| Formula | Space group | System | Functional | Remark | Result | lab value |
|---|---|---|---|---|---|---|
| SrY₃Se₄ | #65 | - | r2SCAN+rVV10 | - | mean atoms-in-molecules (AIM) basin volume for Sr 17.9 Å³; mean atoms-in-molecules (AIM) basin volume for Y 16.5 Å³; mean atoms-in-molecules (AIM) basin volume for Se 33.0 Å³ | - |
| AgCuHgSnS₄ | #82 | bismuth at the tin position, 1 out of 4 | HSE06 hybrid DFT | doubtful: it includes the strain energy of another functional's geometry | substitution energy E_sub 1.73 eV | - |
| PtZn2Al | P63/mmc | Ge substituting for Al, 1 in 8 | GAM | - | DOS near E_F (about ±0.4 eV) 0.224 states/eV per atom | - |
| Ti₃Sn₇O₂₀ | #65 | T/K = 600 | r2SCAN meta-GGA | - | cubic anharmonic force as a percentage of the harmonic force at classical thermal displacements 20; % of heat-carrying phonon scattering from 4ph processes 8; coherence contribution to lattice thermal conductivity in percent 14 | - |
| LaZnAsSe | #166 | - | HSE06 hybrid DFT | - | calculated direct band gap 0.89 eV; calculated E_g^SOC 0.82 eV | - |
| SmOCl | P4/nmm | - | r2SCAN meta-GGA | - | average volume per atom 17.9 Å³/atom | volume 17.76 Å³/atom (diffraction) |
| ordered Si₀.₅Sn₀.₅ | #187 | -2% (0001) biaxial strain | r2SCAN meta-GGA | - | out-of-plane strain normal to (0001) 0.667 % | - |
| perovskite HoGaO₃ | - | (120) face | r2SCAN meta-GGA | - | E_surf 1.60 J/m2 | - |